Computed values

Formula, Symmetry, System, observed, Method, Remark, Result
CsIrTaO6, "Imma, no. 74", -, -, DFT (r2SCAN), -, E_hull 12 meV atom⁻¹; energy of cohesion 5.57 eV per atom; crystallographic density Dx 7.23 g/cm^3; ΔHf (incl. SOC) -1.936 eV per atom
EuZrSe3, Pnma, -, -, DFT (r2SCAN), -, real part of the dielectric function at 633 nm 11; ε″(633 nm) 3.2
Bi0.125Sc0.875VO4, "I41/amd, no. 141", random solid solution, -, hybrid DFT (HSE06), -, computed Eg^SOC 3.74 eV
calcium selenite, "Pnma, no. 62", at 600 kelvin, -, DFT (r2SCAN), -, lattice contribution to the thermal conductivity along a within one grain of size 100 nm 2.0 W/(m K); lattice contribution to the thermal conductivity along b within one grain of size 100 nm 2.5 W/(m K); c-axis lattice thermal conductivity of a single 100 nm grain 2.3 W/(m K)
VCrPt2, "P4/mmm, no. 123", superlattice with a 4 + 4 repeat, -, MACE-MPA-0 (machine-learned potential), -, cell volume per atom 14.3 A^3/atom
TaNb2MoC2, "P3m1, no. 156", "substitutional tin on the tantalum site (Sn_Ta), 1 of 4 replaced", -, DFT (r2SCAN), -, density of states N(E) averaged over approximately EF ± 0.4 eV 0.352 states/eV per atom
M-yttrium niobate, -, "interstitial hydrogen (H_i), growth conditions giving the lowest defect formation energy", -, r2SCAN with HSE06 band edges, further charges may be stable, formation energy in the +1 charge state with the Fermi level at the valence band maximum -1.87 eV; formation energy in the 0 charge state with the Fermi level at the valence band maximum 2.34 eV; formation energy in the -1 charge state with the Fermi level at the valence band maximum 6.12 eV
BaSrZnWO6, "F-43m, no. 216", -, -, hybrid DFT (HSE06), -, ion-clamped dielectric constant 4.21; frequency of the softest optical mode at the Brillouin-zone center -74 cm⁻¹; highest zone-centre vibrational frequency including the LO shift 862 cm⁻¹
Fm-3m TaN(100) on Pnma YF3(010), -, -, -, r2SCAN+rVV10, this method failed a lab check: work of separation, interface separation energy 0.687 J m⁻²
MgV2O6, Amm2, "(100) surface, ending in half a plane of VO over 2 O, from the bulk band edges", -, DFT (r2SCAN), -, surface electron affinity χ 6.03 eV
BiMnO4, I41md, -, -, r2SCAN+U, -, Mn-site μ_spin magnitude (incl. SOC) 3.36 Bohr magnetons; net spin moment with SOC 3.89 μB per formula unit
Mn3B7O13F, "R3c, no. 161", -, -, hybrid DFT (HSE06), -, computed minimum direct band gap 5.34 eV
Ba4In2O, "I41/amd, no. 141", -, -, hybrid DFT (HSE06), -, density of states N(E) averaged over approximately EF ± 0.4 eV 0.176 states/eV per atom
Pd25Ge9, "P-3, no. 147", -, -, "r2SCAN+rVV10, from the optical spectrum", -, intraband plasma energy ħω_p 3.04 eV
Ba4TiSb4, P42/nmc, Sm on Ba's site, -, r2SCAN+rVV10 with HSE06 band edges, -, "E_ZPL (hole capture, initial charge 0) 0.80 eV; Franck-Condon shift dFC for capture of a hole by a center of charge 0 0.17 eV; mean phonon energy of the q → q + 1 hole-capture transition with q = 0 18 meV; peak emission energy Eem for hole capture at charge 0 (if radiative) 0.63 eV"
In5GaSn4, P4/mmm, -, -, DFT (r2SCAN), -, main component Vzz of the EFG tensor at Ga -3.81 ×10²¹ V/m²; electric field gradient asymmetry η at the gallium nucleus 0.00; Ga quadrupolar coupling magnitude 15.7 MHz; maximum gallium nuclear quadrupole resonance (NQR) frequency 7.87 MHz
TiAg, "Pmma, no. 51", ε_biax = -2.4% in the (010) plane, unstrained TiAg (P4/mmm): volume 17.17 Å³/atom (diffraction), PET-OMat-S (machine-learned potential), -, cell volume per atom 17.1 A^3/atom
RbCuAu2S2, "C2/m, no. 12", -, -, r2SCAN+rVV10, -, mh* (∥ a) 0.36 m0; mh* along b 0.49 m0; hole effective mass along c 1.2 m0
manganese(III) arsenate, "Pnma, no. 62", -, -, r2SCAN+U, -, E_hull 36 meV atom⁻¹; crystallographic density Dx 4.27 g/cm^3
Ba2Bi, "P4/nmm, no. 129", -, -, r2SCAN+rVV10, -, computed Eg 0.29 eV
Ca3Ni6Cu2Al, "R-3m, no. 166", -, -, DFT (r2SCAN), -, heat of formation -0.18 eV per atom
boron nitride (0001) [P63/mmc]/lanthanum vanadate (011) [P21/c] heterointerface, -, -, -, r2SCAN+rVV10 with HSE06 band edges, -, Ev(film) - Ev(substrate) 1.20 eV; Ec(film) - Ec(substrate) 1.60 eV
Li2HgGeS2Se2, C2, -, -, optB88-vdW, -, cell volume per atom 23.4 A^3/atom
C11H16BrN, "P21, no. 4", -, -, r2SCAN + SOC, -, valence-band spin splitting 15 meV; valence-band spin-splitting strength αv 0.10 eV Å; conduction-electron spin splitting 0.00 meV